Calculated properties

r2SCAN+rVV10 predicts that Mg(HSeO3)2·4H2O [#15] has an elastic constant (C46) of 2.7 GPa.
r²SCAN predicts that Fe6Ge2B [#189] has a volume of 11 Å³/atom.
r2SCAN+rVV10 predicts that Pm-3m HoMg(110) on Pm-3m Ca3SnO(110) has a shortest distance across of 2.97 Å and an interface dipole of 1.42 eV.
HSE gives S substituting for Si at the TiN(001)/Si(001) interface (1.35×10¹⁴/cm²) (remark: a coarse k-mesh; a lone dopant may differ; an idealized interface; the same calculation in r2SCAN failed its lab check) a shift of the electron barrier (doped less clean) of 0.03 eV.
r2SCAN + spin-orbit coupling gives indium(II) telluride [#160] (remark: The undoped crystal's own electrons and holes change the coefficient by 10 μV/K or more up to 10¹⁸ per cm³ at 900 K, and the second set's often at heavier doping and lower temperature too. Those values hang on the gap, and on giving electrons and holes the same relaxation time. r2SCAN usually makes a gap too narrow. HSE06 gives these bands a gap of 0.90 eV) a undoped conductivity over relaxation time (600 K) of 0.0099 ×10¹⁸ per Ω m s and a undoped conductivity over relaxation time (900 K) of 0.14 ×10¹⁸ per Ω m s.
HSE gives antisite In on the Zn sublattice (In_{Zn}) in ZnIn2SnP4 [#121] a transition level above valence band (+1/0) of 1.46 eV and a transition level below conduction band (+1/0) of 0.00 eV.
r2SCAN+rVV10 predicts that PbBi4Sb4Se [#79] has a transmittance of daylight through a film 10 nm thick of 11 %, a plasmonic quality −ε1/ε2 at 633 nm of 0.61, a reflectance at 633 nm of 81 %, a contrast of the reflectance between polarisations at 633 nm of 14 points, a mean ε2 of the transitions between bands from 800 to 2500 nm of 88.4 and a mean absorption of a small sphere in water from 700 to 1350 nm of 1.2 μm² per μm³.
r²SCAN predicts that MoPd5 [#189] has a shear modulus of 55.3 GPa, a Young's modulus of 153 GPa, a Poisson ratio of 0.38, a density of 11.7 g/cm³, a hydrostatic bulk modulus of 214 GPa and a universal anisotropy index of 1.2.
HSE gives Mn2CoAl [#216] (biaxially strained by -0.75% in the (110) plane) a net magnetic moment of 2.0 μB/atom. In experiments on unstrained Mn2CoAl (F-43m), the saturation moment per atom is 0.5 μB (polycrystal, 5 K, SQUID magnetometry).
r²SCAN predicts that wurtzite magnesium telluride [#186] (biaxially strained by -1.5% in the (0001) plane) (remark: without LO-TO splitting) has a highest zone-center phonon frequency of 273 cm-1.
MACE-MPA-0 (machine-learned potential) gives strontium fluorotitanate [#166] a lowest optical phonon at the zone centre (negative if imaginary) of -35.09 cm⁻¹.
r²SCAN gives La3BO3N2 [#62] an electron Frohlich coupling of 1.89, an electron polaron binding of 115 meV, an electron polaron mass of 0.94 m_e, a hole Frohlich coupling of 3.06, a hole polaron binding of 189 meV and a hole polaron mass of 3.2 m_e.
r2SCAN+rVV10 gives BaAgAuGeSe4 [C2] an electrons per atom (filled shells, Ge 4s) of 1.3, a band centre from the valence band top (filled shells, Ge 4s) of -10.72 eV, an electrons per atom (filled shells, Ge 4p) of 2.3, an electrons per atom (filled shells, Se 4p) of 4.7 and a band centre from the valence band top (filled shells, Se 4p) of -3.62 eV.
HSE gives Ag2MgI4 [P-42m] a theoretical smallest direct gap of 3.403 eV.
DFT-LDA gives ordered IrAl0.5Ga0.5 [#225] (at the lattice parameters of Ir2ZnGa) a density of states within about 0.2 eV of the Fermi level of 0.411 states/eV per atom and a mean Fermi velocity of 3.703 10⁵ m/s.
r2SCAN+U predicts that LaCu3Pd4O12 [Im-3] has a volume of 11 Å³/atom.
r2SCAN+rVV10 gives melt-quenched amorphous Ta10W9.4Ba5.8Ti5.2O69.6 (remark: a learned potential made the glass) a Cahill-Pohl minimum thermal conductivity at 300 K of 0.59 W/(m K), a Cahill-Pohl minimum thermal conductivity at high temperature of 0.61 W/(m K), a longitudinal speed of sound of 3.32 km/s and a transverse speed of sound of 1.80 km/s.
r²SCAN gives Ti6AlGa2N3 [#12] (ordered C2/m structure with 33% unlike-atom pairs) a density of 5.275 g/cm³, a mean distance to the nearest neighbour of 2.257 Å, a lattice constant a of 5.170 Å, a lattice constant b of 8.956 Å, a lattice constant c of 13.59 Å and a β of the conventional cell of 97.26 °.
HSE predicts that Hg(NO3)2 [#205] has a theoretical band gap of 3.8 eV.
r²SCAN gives double perovskite Ba2MgWO6 [Fm-3m] (at 600 K) a median free path (heat carriers) of 16 nm, a median speed (heat carriers) of 3.0 km/s and a median lifetime (heat carriers) of 6.1 ps.
r²SCAN gives MnInCrS4 [#74] a highest phonon frequency of 374 cm-1, a highest longitudinal phonon frequency at gamma of 374 cm-1, a mean phonon frequency of 218 cm-1, a Debye temperature of the mean phonon frequency of 418 K, a widest phonon gap of 0 cm-1 and a zero point energy of 40.5 meV/atom.
a dielectric-dependent hybrid + spin-orbit coupling predicts that the La0.5Bi0.5AlO3/LaAlO3 heterojunction, strained to La0.5Bi0.5AlO3 (001) has a hole barrier from the first layer into the second of 0.469 eV, a theoretical first layer's gap of 4.173 eV and a theoretical second layer's gap of 5.804 eV.
r²SCAN gives Ba2IrAl2 [#166] a theoretical band gap with spin-orbit coupling of 0.00 eV.
r²SCAN predicts that Cd2SeTe(001) covered by NbC has an interface energy of 0.546 J/m².
r²SCAN predicts that LiIr [#187] has a field gradient Vzz (Li) of -0.26 ×10²¹ V/m², a field gradient's asymmetry (Li) of 0.00, a quadrupole coupling size (Li) of 0.256 MHz and a highest NQR line (Li) of 0.128 MHz.
HSE gives neutral antisite Al on the P sublattice (Al_{P}) (next to 3 Al and 1 Ga) in ordered Ga0.25Al0.75P0.75As0.25 [#6] (supercell size: 32 atoms) (remark: doubtful: the moment doesn't fit the electron count, so bands are partly filled on this k-mesh) a theoretical widest gap near the Fermi level of 0.317 eV, a theoretical gap between filled and empty levels of 0.000 eV, a net spin moment of the cell of 1 μB and a largest spin moment on one atom of 0.090 μB.
r2SCAN+U gives CaFe2SnO6 [#146] a sizes of spin moments (with spin-orbit coupling, Fe) of 3.91 μB.
r²SCAN gives ZrTiSnO6 [#102] a bulk modulus of 216 GPa.
r2SCAN+rVV10 predicts that C26H30Cl2F2N4O2Pd [#2] has a mean electron effective mass of 12.00 m_e.
r2SCAN+DMFT at 600 K with a fixed double counting, paramagnetic gives Mo2Mn3Si [#194] (double counting: fixed, bands: r2scan, kelvin: 600) a paramagnet's gap by DMFT of 0.0 eV and a paramagnet's largest lasting local moment along one axis by DMFT of 1.00 μB.
r2SCAN+U+rVV10 predicts that Fe3O3(OH)3·H2O [#1] has a formation energy of -1.4 eV/atom.
r2SCAN+U gives MnGa2TeO8 [Cmmm] a bulk over shear modulus of 1.83, a longitudinal sound speed of 7.57 km/s, a transverse sound speed of 4.26 km/s, a mean sound speed of 4.74 km/s, a Debye temperature of 650 K and a minimum lattice thermal conductivity of 1.9 W/(m K).